Simulation summary

According to the study of a molecule's splitting in DFT (r²SCAN, on a path from the gas that only a learned potential relaxed), Nb3W5(11-20) surface (space group R3m, No. 160) (remark: on (11−20)) has a barrier to splitting gaseous H2 in r2SCAN of 0 eV.

According to DFT-r2SCAN, In5RuZr (space group P4/mmm, No. 123) has a unscreened plasma energy of free electrons of 4.60 eV, a least unscreened plasma energy over polarisations of 4.32 eV, a lowest plasmon of 12.99 eV, a sunlight absorbed by an opaque piece of 46 %, a daylight through a 10 nm film of 26 % and a width of hyperbolic range of 0.00 eV.

According to r²SCAN+rVV10, Li3Pu2ScTe6 (space group C2/m, No. 12) has an energy above hull of 17 meV/atom, a cohesive energy of 3.96 eV/atom, a density of 6.44 g/cm³ and a formation energy with spin-orbit coupling of -1.311 eV/atom.

At the DFT-r2SCAN level, InTi3 (space group Pm-3n, No. 223) shows a density of states within about 0.2 eV of the Fermi level of 1.242 states/eV per atom.

According to DFT-r2SCAN, neutral P(i) in Al3As4Ga4P3 (space group R3m, No. 160) (42-atom cell) has a largest shift of a host atom of 1.078 Å.

According to r²SCAN+U+rVV10, Cl5PuV (space group P2_1/m, No. 11) has a field gradient Vzz (V) of 0.79 ×10²¹ V/m², a field gradient's asymmetry (V) of 0.76, a quadrupole coupling size (V) of 0.993 MHz and a highest NQR line (V) of 0.200 MHz.

According to r²SCAN+rVV10, C10H11NO2 (space group P2_1, No. 4) has a mean Bader basin volume (C) of 8.4 Å³, a mean Bader basin volume (H) of 6.2 Å³, a mean Bader basin volume (O) of 15.5 Å³ and a mean Bader basin volume (N) of 22.8 Å³.

Measurements on unstrained BMg3N3 (P63/mmc) find a volume of 12.46 Å³/atom (diffraction). At the PET-OMat-S (machine-learned potential) level, BMg3N3 (space group P4/mmm, No. 123) (+1.2% uniaxial strain along [110]) shows a volume of 11.0 Å³/atom.